First-principles data

When CaCuP (space group P6₃/mmc) is calculated with HSE06 with spin–orbit coupling, the average electron effective mass is 0.73 mₑ. We ran r2SCAN+rVV10 on a-SiMgLaKOx (Si:Mg:La:K = 54:29:11:6) (remark: a learned potential made the glass) and found that its mass density is 3.11 g cm⁻³. We ran rVV10 on WOF₃ (space group Cmcm) (under biaxial strain of +0.8% in the (100) plane) and found that its atomic volume is 13.1 Å³/atom. When nine-layer rhombohedral BaRuO₃ is calculated with r2SCAN meta-GGA, the magnetization is 0.11 T and the degree of spin polarisation at the Fermi energy is -93 %. Experimentally, BaRuO3 (3C cubic perovskite, Pm-3m) has a saturation moment per atom of 0.16 μB. When TlBiO₂ (space group I4̄) is calculated with r2SCAN meta-GGA, the atomic volume is 20.4 Å³/atom. When amorphous Co65Zr15Fe14B6 is calculated with r2SCAN meta-GGA (remark: a learned potential made the glass), the harmonic heat capacity at 100 K is 0.229 J g⁻¹ K⁻¹, the harmonic heat capacity at 150 K is 0.303 J g⁻¹ K⁻¹, the harmonic heat capacity at 200 K is 0.342 J g⁻¹ K⁻¹, the harmonic heat capacity at 250 K is 0.363 J g⁻¹ K⁻¹, the harmonic heat capacity at room temperature is 0.377 J g⁻¹ K⁻¹ and the harmonic heat capacity at 400 K is 0.391 J g⁻¹ K⁻¹. When Nb₃V₄W₂ (space group P3̄m1) is calculated with r2SCAN meta-GGA, the ρλ product along the least favorable axis is 9.51 ×10⁻¹⁶ Ω m². When Sc₄Rh₂PtGa (space group R3̄m) is calculated with r2SCAN meta-GGA, the bandwidth of hyperbolic dispersion is 0.00 eV and the interband ε_2 averaged over 800–2500 nm is 33. We ran r2SCAN+rVV10 on BaSrSb2As2 (space group Pm) and found that its interband imaginary permittivity ε″ at 3 eV is 8.6 and its interband imaginary permittivity ε″ at 5 eV is 8.2. We ran r2SCAN meta-GGA on Bi₃ScO₇ (space group C222₁) and found that its solar absorptance of an opaque sample is 74 %, its light transmittance τ_v of a 10 nm layer is 71 %, its bandwidth of hyperbolic dispersion is 0.57 eV and its interband ε_2 averaged over 800–2500 nm is 8.1. We ran PET-OMat-S (machine-learned potential) on VRh (space group Pmma) and found that its lowest optical-branch frequency at the BZ center (negative for an imaginary mode) is 68.85 cm⁻¹. When double antiperovskite Na₆OSI₂ is calculated with r2SCAN meta-GGA, the formation energy is -1.38 eV per atom. We ran r2SCAN+rVV10 on amorphous Si60La24Al16 oxide (remark: a learned potential made the glass; this method failed its lab check; its conductivities tend to be low) and found that its vibrational thermal conductivity at 600 K in the Allen–Feldman model is 0.874 W/m-K. We ran DFT (PBEsol) on Mg₂Cd₅STe₆ (space group R3m) (under biaxial strain of +2.4% in the (0001) plane, other dimensions fixed) and found that its lowest optical-branch frequency at the BZ center (negative for an imaginary mode) is 17.38 cm⁻¹. We ran HSE06+BSE on ordered Sn₀.₅Si₀.₅O₂ (space group Cmmm) and found that its refractive index at λ = 589 nm from the Bethe–Salpeter equation is 1.931. We ran r2SCAN meta-GGA on Ba₂Sn₃O₈ (space group C2/m) and found that its c_v at 298 K is 0.340 J g⁻¹ K⁻¹.